DFT results

With r²SCAN+rVV10 with HSE06 band edges, we obtain for scheelite-structured PbWO4 (101) covered by Ir (001) a ΦBn of 2.49 eV. Calculations on holes in Ge3(PO4)F3 (P1, No. 1) with r²SCAN+SOC yield a S at carrier concentration 1e+18 cm⁻³ and T = 300 K of 616 μV/K, a S at carrier concentration 1e+19 cm⁻³ and T = 300 K of 419 μV/K, a S at carrier concentration 1e+20 cm⁻³ and T = 300 K of 231 μV/K and a S at carrier concentration 1e+21 cm⁻³ and T = 300 K of 106 μV/K. Calculations on C20H42S2 (P-1, No. 2) with r²SCAN+rVV10 yield an effective hole mass along a direction 15 degrees from the crystallographic b axis of 3.2 mₑ and a hole effective mass at 15° from the normal to the bc plane of 4.7 mₑ. Calculations on BaSF (C2/m, No. 12) with hybrid DFT (HSE06) yield an atomic volume of 22.9 Å³ per atom. Experimentally, it has a volume of 22.68 Å³/atom (293 K, diffraction). With DFT (r2SCAN), we obtain for CuSnBi (F-43m, No. 216) a second-order elastic constant C11 of 110 GPa, a second-order elastic constant C12 of 45.7 GPa and a second-order elastic constant C44 of 2.5 GPa. With DFT (r2SCAN), we obtain for tetracalcium trialuminate sulfate (Ca4Al6O12(SO4)) (I-4, No. 82) a second-order elastic constant C11 of 108 GPa, a second-order elastic constant C12 of 57.2 GPa, a second-order elastic constant C13 of 61.8 GPa, a second-order elastic constant C33 of 109 GPa, a second-order elastic constant C44 of 43.8 GPa and a second-order elastic constant C66 of 43.3 GPa. With r²SCAN+rVV10, we obtain for Th2OsBr2 (R-3m, No. 166) a calculated band gap of 0.00 eV. With DFT (r2SCAN), we obtain for ScTaPd2Sn2 (Pmn2_1, No. 31) a Ta–Pd nearest-neighbor distance of 2.59 Å, a Pd–Sn nearest-neighbor distance of 2.66 Å and a Sc–Pd nearest-neighbor distance of 2.73 Å. Calculations on the selenium vacancy (V(Se)) in ordered CdSe0.5S0.5 (P3m1, No. 156) (under the most favorable growth conditions for the defect) with r²SCAN+rVV10 with HSE06 band edges (remark: further charges may be stable) yield an energy of formation for net charge +2 with the electron chemical potential at the VBM of -0.42 eV, an energy of formation for net charge +1 with the electron chemical potential at the VBM of 0.81 eV and an energy of formation for net charge 0 with the electron chemical potential at the VBM of 1.06 eV. Calculations on Mn5Pt4Au (P4/mmm) (spins alternating (100) planes) with DFT (r2SCAN) yield an atomic volume of 15.1 Å³ per atom. With SevenNet-0 (machine-learned potential), we obtain for Ir3Cd7 (Im-3m) a heat of formation of 0.10 eV per atom. Calculations on LaMgCu (Pmma) with DFT (r2SCAN) yield a width of the hyperbolic region of 0.00 eV and an average interband ε₂ between 800 and 2500 nm of 43. Calculations on a beryllium dopant on a boron site next to the hydrogen interstitial (Be(B)–H(i)) in c-boron nitride with PBE0 yield an E_bind ((Be(B)–H(i)) (q = 0) from Be(B) (q = -1) + H(i) (q = +1), positive means attraction) of 1.80 eV and an E_bind ((Be(B)–H(i)) (q = -2) from Be(B) (q = -1) + H(i) (q = -1), positive means attraction) of -0.30 eV. With r²SCAN+U, we obtain for CaNi2(VO)2(PO4)4 (Pmc21) a Ni quadrupolar coupling magnitude of 28.6 MHz and a highest Ni NQR frequency of 16.0 MHz. With r²SCAN+rVV10, we obtain for Rb2KVS4 (Pmmn, No. 59) an electron effective mass for density of states calculations of 1.8 mₑ, a Nc at 300 K of 5.9e+19 per cm³, a splitting between the lowest and second-lowest conduction bands of 0.12 eV, a hole eff. mass of 1.3 mₑ, a DOS effective mass m*_DOS (holes) of 2.4 mₑ and a valence-band effective DOS at 300 K of 9.3e+19 per cm³. With r²SCAN+rVV10, we obtain for C18H14F2N2Si (P-1) an electron effective mass for density of states calculations of 7.1 mₑ, a Nc at 300 K of 4.7e+20 per cm³, a splitting between the lowest and second-lowest conduction bands of 0.10 eV, a hole eff. mass of 16 mₑ, a DOS effective mass m*_DOS (holes) of 9.1 mₑ and a valence-band effective DOS at 300 K of 6.8e+20 per cm³.